rhombohedral Nb$_{16}$Ni$_{8}$C$_{3}$ [R$\bar{3}$m]
functional: r2SCAN
volume: 14.5 Å³/atom

tetragonal AgIn$_{3}$As$_{2}$S$_{2}$ [P$\bar{4}$m2], at 1.5 GPa
functional: rSCAN
volume: 25.8 Å³/atom

monoclinic Na$_{2}$Mg$_{3}$F$_{8}$ [C2/m]
functional: r2SCAN
volume: 12.4 Å³/atom

hexagonal Ni$_{7}$Ge [P$\bar{6}$m2], +3.6% biaxial strain in the (0001) plane
functional: r2SCAN
remark: doubtful
volume: 11.3 Å³/atom

orthorhombic SrNbO$_{2}$N [Ima2]
functional: r2SCAN
volume: 13.2 Å³/atom

tetragonal YFe$_{4}$B$_{4}$ [P4$_{2}$/n]
functional: r2SCAN
volume: 10.5 Å³/atom

BaNi2P4 [I4/mmm]
functional: r2SCAN
volume: 17.5 Å³/atom

monoclinic NH$_{4}$B$_{11}$O$_{16}$(OH)$_{2}$ [C2/c]
functional: r2SCAN+rVV10
volume: 9.9 Å³/atom
experiment: volume 10.35 Å³/atom (296 K, diffraction)

Zn2Sn2PAs3 [C2]
functional: r2SCAN+D3(BJ)
volume: 24.2 Å³/atom

Mo3NbCN2 [Imm2]
functional: PET-OMat-S (machine-learned potential)
volume: 11.4 Å³/atom

Mg3MnCl8 [R-3m]
functional: r2SCAN+U+rVV10
volume: 22.3 Å³/atom

monoclinic In$_{5}$BAs$_{6}$ [Pm], -1% biaxial strain in the (001) plane
functional: r2SCAN
volume: 25.4 Å³/atom

hexagonal WPt$_{5}$ [P$\bar{6}$2m]
functional: PBEsol
volume: 15.0 Å³/atom

tetragonal LaAu$_{4}$Cd$_{3}$ [P4/mmm]
functional: PET-OMat-S (machine-learned potential)
volume: 24.1 Å³/atom

trigonal ReVS3Se [P3m1]
functional: rVV10
volume: 18.1 Å³/atom

SrBi2O6 [P-31m], at 12 GPa
functional: r2SCAN
volume: 14.1 Å³/atom
experiment: SrBi2O6 (P-31m) at ambient pressure: volume 15.77 Å³/atom (diffraction)

Pb4CdTe2Se3 [Cm]
functional: r2SCAN
volume: 31.0 Å³/atom

tetragonal KNiF$_{2}$Cl$_{2}$ [P4/mmm]
functional: PET-OMat-S (machine-learned potential)
volume: 20.0 Å³/atom

monoclinic As$_{2}$S$_{3}$ [P2$_{1}$/m]
functional: r2SCAN+D3(BJ)
volume: 22.0 Å³/atom
experiment: As2S3 (P21/c): volume 23.38 Å³/atom (diffraction)

monoclinic Ni$_{3}$Te$_{4}$ [C2/m]
functional: PET-OMat-S (machine-learned potential)
volume: 20.4 Å³/atom

monoclinic ScPtP [P2$_{1}$/m]
functional: r2SCAN
volume: 15.7 Å³/atom

KCoO2 [P4/nmm]
functional: r2SCAN
volume: 14.2 Å³/atom
experiment: volume 14.36 Å³/atom (diffraction)

fluorite CaF$_{2}$
functional: r2SCAN
volume: 13.4 Å³/atom
experiment: volume 13.58 Å³/atom (diffraction)

tetragonal InHCl [I4/mmm], at 4 GPa
functional: HSE06
remark: doubtful: two programs disagree under PBEsol
volume: 20.4 Å³/atom

Ba3Ta2CrO9 [P-3m1], -1% uniaxial strain along [0001]
functional: MACE-MPA-0 (machine-learned potential)
volume: 13.9 Å³/atom

tetragonal Rb$_{2}$SrU$_{2}$O$_{7}$ [I4/mmm]
functional: r2SCAN+U
volume: 17.9 Å³/atom

cubic CoGaSn [F$\bar{4}$3m]
functional: r2SCAN
volume: 16.9 Å³/atom

triclinic C$_{10}$H$_{11}$ClCuN$_{4}$O [P$\bar{1}$]
functional: r2SCAN+rVV10
volume: 9.9 Å³/atom

HgGa2S2 [P-3m1]
functional: r2SCAN+rVV10
volume: 22.4 Å³/atom

hexagonal ScV$_{2}$ [P6/mmm], +3% biaxial strain in the (0001) plane
functional: LDA
volume: 15.8 Å³/atom

orthorhombic V$_{3}$Rh$_{2}$Ir$_{3}$ [Immm]
functional: r2SCAN
volume: 13.7 Å³/atom

tetragonal ordered Ge$_{0.25}$Si$_{0.75}$ [I$\bar{4}$2d], +1.5% uniaxial strain along [100]
functional: Tersoff (force field)
volume: 20.8 Å³/atom